{"formula": "Co1 Fe3 Sc2", "sg": "P4_332, no. 212", "xc": "r2SCAN", "net magnetic moment μ [Bohr magnetons per atom]": 1.1}
{"formula": "Au1 Hf1 Na1 O3", "sg": "P2_1/c, no. 14", "xc": "r2SCAN", "net magnetic moment μ [Bohr magnetons per atom]": 0.0}
{"formula": "F1 Mn1 Nb1 O3", "sg": "P2_1/m, no. 11", "xc": "r²SCAN+U", "net magnetic moment μ [Bohr magnetons per atom]": 0.0}
{"formula": "zinc diiodide", "sg": "P3m1, no. 156", "xc": "r²SCAN+rVV10", "net magnetic moment μ [Bohr magnetons per atom]": 0.0}
{"formula": "CeMnO3", "sg": "Pnma", "xc": "r2SCAN", "net magnetic moment μ [Bohr magnetons per atom]": 1.0}
{"formula": "LiEuPSe4", "sg": "Ama2", "xc": "r²SCAN+D3", "remark": "in its own antiferromagnetic order", "net magnetic moment μ [Bohr magnetons per atom]": 0.0}
{"formula": "CuFe(NO)(CN)5", "sg": "I4mm", "xc": "r2SCAN", "net magnetic moment μ [Bohr magnetons per atom]": 0.0}
{"formula": "Nb2 Se5 Ta1", "sg": "Cc, no. 9", "xc": "r²SCAN+rVV10", "net magnetic moment μ [Bohr magnetons per atom]": 0.0}
{"formula": "Fe1 O6 Sc3", "sg": "Ia-3, no. 206", "xc": "r²SCAN+U", "net magnetic moment μ [Bohr magnetons per atom]": 0.0}
{"formula": "C3 Cr4 Ga3 Ti2", "sg": "C2/c, no. 15", "xc": "r2SCAN", "net magnetic moment μ [Bohr magnetons per atom]": 0.0}
{"formula": "Ca1 Cu1 F4", "sg": "P2_1/c, no. 14", "xc": "MVS", "net magnetic moment μ [Bohr magnetons per atom]": 0.2}
{"formula": "UZr2TaC4", "sg": "R3m", "xc": "r2SCAN", "net magnetic moment μ [Bohr magnetons per atom]": 0.2}
{"formula": "La3Ag2", "sg": "P4/mmm", "xc": "r2SCAN", "net magnetic moment μ [Bohr magnetons per atom]": 0.0}
{"formula": "Co3 N1 Pt1", "sg": "P6_3/mmc, no. 194", "xc": "r2SCAN", "net magnetic moment μ [Bohr magnetons per atom]": 1.2}
{"formula": "Ag2 Fe1 Pd8", "sg": "C2/m, no. 12", "xc": "r2SCAN", "net magnetic moment μ [Bohr magnetons per atom]": 0.5}
{"formula": "Au1 Mn1 S2", "sg": "P2/c, no. 13", "xc": "PBEsol", "net magnetic moment μ [Bohr magnetons per atom]": 0.5}
{"formula": "Cl7 Hg6 P4 Ti1", "sg": "Pa-3, no. 205", "xc": "r2SCAN", "net magnetic moment μ [Bohr magnetons per atom]": 0.0}
{"formula": "magnesium molybdate", "sg": "P-1, no. 2", "xc": "HSE06", "net magnetic moment μ [Bohr magnetons per atom]": 0.0}
{"formula": "Pd1 Pt1 Ti2", "sg": "P4/mmm, no. 123", "xc": "r2SCAN", "net magnetic moment μ [Bohr magnetons per atom]": 0.0}
{"formula": "CaIrO3", "sg": "R-3", "expt.": "CaIrO3 (Cmcm): saturation moment per atom = 0.008 μB (polycrystal, 5 K, SQUID magnetometry)", "xc": "r2SCAN", "net magnetic moment μ [Bohr magnetons per atom]": 0.2}
{"formula": "Ba1 Eu1 Ga4 O8", "sg": "Imm2, no. 44", "xc": "r2SCAN", "net magnetic moment μ [Bohr magnetons per atom]": 0.5}
{"formula": "S2 Te2 V1 W1", "sg": "P-6m2, no. 187", "case": "spins alternating (0001) planes", "xc": "rev-vdW-DF2", "net magnetic moment μ [Bohr magnetons per atom]": 0.0}
{"formula": "Fe1 Rh1 Sc2", "sg": "P4/mmm, no. 123", "xc": "r2SCAN", "net magnetic moment μ [Bohr magnetons per atom]": 0.4}
{"formula": "In2NpCl8", "sg": "C2/m", "xc": "r²SCAN+rVV10", "net magnetic moment μ [Bohr magnetons per atom]": 0.3}
{"formula": "Co1 Cu1 Mg1", "sg": "P-4m2, no. 115", "xc": "r2SCAN", "net magnetic moment μ [Bohr magnetons per atom]": 0.5}
{"formula": "Cr1 O13 Pb4 Sb3", "sg": "R3m, no. 160", "xc": "r²SCAN+U", "net magnetic moment μ [Bohr magnetons per atom]": 0.0}
{"formula": "NbNi3Se5", "sg": "P3m1", "xc": "r²SCAN+rVV10", "remark": "the magnetic order is undecided", "net magnetic moment μ [Bohr magnetons per atom]": 0.0}
{"formula": "CaSi2B2O8", "sg": "Pnma", "xc": "r2SCAN", "net magnetic moment μ [Bohr magnetons per atom]": 0.0}
{"formula": "Cd1 P1 Sb1 Sn1", "sg": "Cc, no. 9", "xc": "HSE06", "net magnetic moment μ [Bohr magnetons per atom]": 0.0}
{"formula": "BSb", "sg": "F-43m", "xc": "HSE06", "net magnetic moment μ [Bohr magnetons per atom]": 0.0}
{"formula": "Tb2CoGeO6", "sg": "P21/c", "xc": "r²SCAN+rVV10", "remark": "4f moments left out", "net magnetic moment μ [Bohr magnetons per atom]": 0.0}
{"formula": "Pd2 Si2 Ti1 V1", "sg": "Pmn2_1, no. 31", "xc": "r2SCAN", "remark": "the magnetic order is undecided", "net magnetic moment μ [Bohr magnetons per atom]": 0.2}